| Compound | Space group | System | Functional | Result | measured |
|---|---|---|---|---|---|
| Co3IrPt2 | No. 123 | - | DFT (r2SCAN) | shear modulus 109 GPa; Young's modulus 283 GPa | - |
| Cs3Sr2CaCl9 | No. 164 | - | r2SCAN+rVV10 | electrons per atom (filled shells, Cs 5p) 6.0; band centre from the valence band top (filled shells, Cs 5p) -6.04 eV; electrons per atom (filled shells, Cl 3p) 5.8; band centre from the valence band top (filled shells, Cl 3p) -0.83 eV | - |
| GaAl2N3 | I-4m2 | at 3 GPa | RS-DDH | computed band gap 4.9 eV | GaAl2N3 (alloy, P63mc): band gap 4.87 eV (film, optical transmittance and reflectance) |
| Ta5V5Si6 | No. 38 | - | DFT (r2SCAN) | magnetisation 0.089 T; spin polarisation at Fermi level -14 % | - |
| Y3Rh9Zn3Si2 | No. 189 | - | DFT (r2SCAN) | interband ε2 (3 eV) 12; interband ε2 (5 eV) 8.2 | - |
| Ta3WS8(010) surface | No. 44 | - | r2SCAN+rVV10 | surface energy 0.2 J/m2 | - |
| Heusler Ni2VGa | - | - | OFR2 | spin moment of Ni 0.00 μB; spin moment of V 0.00 μB | - |
| film of hexagonal potassium antimonide (0001) on hexagonal molybdenum diselenide (0001), lattice match 2 | - | - | r2SCAN+rVV10 | work of separation 0.385 J/m²; shortest distance across 3.15 Å; interface dipole -2.02 eV | - |